At the MS-PBEl level, a 2D form of InGeS3 (space group C2/m, #12) (2 layers) shows a CBM depth below vacuum of 4.6 eV.
According to r²SCAN, Hf3Co2Pd (space group P4/mmm) (remark: metallic, and in good metals electrons carry most of the heat) has a bulk-to-shear modulus ratio of 2.47, a speed of sound (longitudinal) of 4.31 km/s, a shear wave velocity of 2.21 km/s, a vm of 2.48 km/s, a Debye temperature θD of 289 K and a κL,min of 0.75 W/(m K).
According to r²SCAN, Sr2Zn2Sn (space group C2/m) has a volume-normalised absorption cross-section of a small spherical particle in water over 400–700 nm of 17 μm²/μm³ and a volume-normalised absorption cross-section of a small spherical particle in water over 700–1350 nm of 6.2 μm²/μm³.
At the r2SCAN+SOC level, n-type carriers in Mg2SeS (space group P-4m2, #115) shows a Seebeck coefficient at 900 K and a carrier concentration of 1e+18 cm⁻³ of -486 μV/K, a Seebeck coefficient at 900 K and a carrier concentration of 1e+19 cm⁻³ of -293 μV/K and a Seebeck coefficient at 900 K and a carrier concentration of 1e+20 cm⁻³ of -138 μV/K.
At the SCAN level, Hf5Ir (space group Cmmm, #65) (at 4 GPa) shows a N(E) within ~0.2 eV of EF of 1.154 states/eV per atom.
At the r²SCAN level, WFeNiIr (space group I-4m2, #119) shows an ε1 at 633 nm of 5.4 and an imaginary relative permittivity (2nk) at 633 nm of 36.
At the r2SCAN+U and HSE06 level, LiFePO4 (space group Pnma, #62) shows an ωLO,max of 1169 1/cm.
At the r2SCAN+rVV10 level, amorphous SiC4 (2.629 g/cm3) (remark: a learned potential made the glass; this method failed its lab check; its conductivities tend to be low) shows a harmonic Allen-Feldman heat conductivity at 300 K of 1.33 W/(m K) and a thermal diffusivity D at T = 300 K of 0.679 mm²/s.
According to Boltzmann equation in r2SCAN+rVV10, InGa2Te3 (space group C2/m, #12) has a relative coherence contribution to the lattice thermal conductivity at 300 K (BTE, r2SCAN) of 1.10 %, a max/min LTC anisotropy at 300 K (DFT-r2SCAN + BTE) of 8.12, a lattice thermal conductivity along the least conductive direction at 300 K (BTE, r2SCAN) of 0.94 W/(m K), a r2SCAN BTE mode-averaged phonon linewidth normalized by frequency at 300 K of 0.96 % and an average κL at 300 K (BTE, r2SCAN) of 3.96 W/(m K).
At the SevenNet-l3i5 (machine-learned potential) level, CrCoGe (space group P63/mmc, #194) shows an average volume per atom of 12 Å^3/atom. In the lab, CrCoGe (P63/mmc) shows a volume of 12.43 Å³/atom (300 K, diffraction).
At the r²SCAN level, MgCrTeO6 (space group P-31c, #163) shows a plasma frequency of 1.50 eV, a vF,rms of 1.88 ×10⁵ m/s, a ρ·λ of 43.3 ×10⁻¹⁶ Ω m², a lowest plasma frequency ωp of 1.21 eV, a largest principal value of ωp of 1.96 eV and a resistivity × MFP along the best axis of 27.8 ×10⁻¹⁶ Ω m².
At the r²SCAN level, the (001) Hf2Nb2C3 surface (space group C2/m, #12) (16.0 Å film) shows an E_vac − EF of 3.6 eV.
According to r2SCAN+U, CsCrP2O7 (space group P21/c, #14) has a valence-band separation Ev1 − Ev2 within the VBM spin channel of 0.00 eV.
According to r2SCAN+U shifted to the HSE06 gap, CsMnO2 (space group C2/c) has a b-axis refractive index at 589 nm of 1.64, a refractive index at 589 nm normal to the bc plane of 1.81 and a n (E ∥ c, λ = 589 nm) of 1.93.
According to r2SCANh, BaHo2ZnO5 (space group Pnma, #62) has an E_form of -3.2 eV per atom.
At the r²SCAN level, MnAu2Sn3 (space group C2221, #20) shows a maximum magnetic moment on an individual atom of 4.32 Bohr magnetons, a magnetization of 0.38 T, an abs(P(EF)) of 7 % and an energy change from FM to the most stable non-FM ordering of 5 meV per magnetic atom.
At the r²SCAN level, Sc4Ir3Al (space group P4/mmm, #123) shows a ρλ figure of merit along the worst transport axis of 32.9 ×10⁻¹⁶ Ω m² and a transport spin polarization Pt of 58 %.
At the r²SCAN level, LuNiAl2 (space group Cmcm, #63) (remark: metallic, and in good metals electrons carry most of the heat) shows a bulk-to-shear modulus ratio of 1.51, a speed of sound (longitudinal) of 5.30 km/s, a shear wave velocity of 3.14 km/s, a vm of 3.48 km/s, a Debye temperature θD of 405 K and a κL,min of 0.98 W/(m K).
At the r²SCAN level, LaRhGa5 (space group P4/mmm, #123) shows an unscreened Drude plasma frequency ħω_p of 5.02 eV, a smallest principal value of unscreened ħω_p of 4.19 eV, an energy of the lowest plasmon mode of 13.71 eV, a localized surface plasmon resonance quality factor −ε1/ε2 at 633 nm of 0.11, a solar energy absorption of an opaque layer of 38 % and a light transmittance τv of a 10 nm layer of 19 %.
At the r²SCAN level, Fe2IrGa (space group P4/mmm, #123) shows an ε2^inter(0.5 eV) of 50, an ε2^inter(0.75 eV) of 35, an ε2^inter(1 eV) of 33, an ε2^inter(1.25 eV) of 38, an ε2^inter(1.5 eV) of 35 and an ε2^inter(2 eV) of 26.
At the r2SCAN+U and HSE06 level, Gd3FeO6 (space group Cmc21, #36) (remark: signs depend on the cell's orientation) shows a piezo constant e15 of 0.24 C m⁻², a piezo constant e24 of 0.15 C m⁻², a piezo constant e31 of -0.06 C m⁻², a piezo constant e32 of -0.18 C m⁻² and a piezo constant e33 of 0.23 C m⁻².
According to r2SCAN+U, Fe2F7 (space group Imma) has a G-modulus of 21 GPa and a tensile modulus of 52 GPa.
At the r2SCAN+rVV10 shifted to the HSE06 gap level, C16H21N3 (space group Cc, #9) shows an E_onset (direct absorption, α = 1/μm) of 4.35 eV, a theoretical absorption threshold measured from the band-gap energy of 0.05 eV, an E_onset (direct absorption, α = 10/μm) of 5.49 eV, an α_dir(589 nm) of 0.00 per μm and an ideal solar cell efficiency η (thickness L = 0.5 μm, direct absorption) of 0.0 %.
According to r²SCAN, Mg2Pd10H (space group Cmm2, #35) has a net spin moment of 0.0 μ_B/atom.
According to r2SCAN+rVV10, Pb2Cu2Br7 (space group C2/m, #12) has an average volume per atom of 32 Å^3/atom.
At the r²SCAN level, Nd2PdPb (space group Pnma, #62) (remark: 4f moments left out; the magnetic order is undecided) shows a maximum magnetic moment on an individual atom of 0.07 Bohr magnetons, a magnetization of 0.04 T, an abs(P(EF)) of 32 % and an energy change from FM to the most stable non-FM ordering of 3 meV per magnetic atom.
At the N12 level, NbWMo (space group I4mm) shows a N(E) within ~0.2 eV of EF of 0.428 states/eV per atom and a mean carrier speed at the Fermi energy of 7.616 10⁵ m/s.
According to r²SCAN, the (01-12) GdCuO2 surface (space group R-3m, #166) (outermost layer O, subsurface GdCu) has a Gd magnetic moment (topmost sites, within atomic spheres) of 6.82 Bohr magnetons.
According to r²SCAN, PbRuF6 (space group P-1, #2) has a Vzz(Pb) of -11.0 ×10²¹ V/m², a lead electric field gradient (EFG) asymmetry parameter of 0.42, a Vzz(Ru) of 22.3 ×10²¹ V/m², a ruthenium electric field gradient (EFG) asymmetry parameter of 0.26, a Ru NQCC (absolute value) of 248 MHz and a position of the highest-frequency peak in the ruthenium NQR spectrum of 73.4 MHz.
According to r²SCAN, La2Zn5Ge3 (space group Ibam) has an average volume per atom of 19 Å^3/atom.
At the HSE06+SOC level, n-type carriers in PtGeS3 (space group C2/m, #12) shows a Seebeck coefficient at 300 K and a carrier concentration of 1e+18 cm⁻³ of -369 μV/K, a Seebeck coefficient at 300 K and a carrier concentration of 1e+19 cm⁻³ of -181 μV/K and a Seebeck coefficient at 300 K and a carrier concentration of 1e+20 cm⁻³ of -54 μV/K.
At the r2SCAN with HSE06 band edges level, O(N) in Li3BN2 (space group P21/c, #14) (site 4e at 0.49 0.2 0.13) shows an E_ZPL (hole capture, initial charge 0) of 3.36 eV, a relaxation energy E_rel (hole capture, initial charge 0) of 1.76 eV, an average phonon energy for hole capture in charge state 0 of 81 meV, a Huang–Rhys factor S (lower bound, hole capture, q = 0) of 21.9, a classical hole capture barrier (q = 0) of 0.36 eV and an Eem (radiative h⁺ capture, initial charge 0) of 1.59 eV.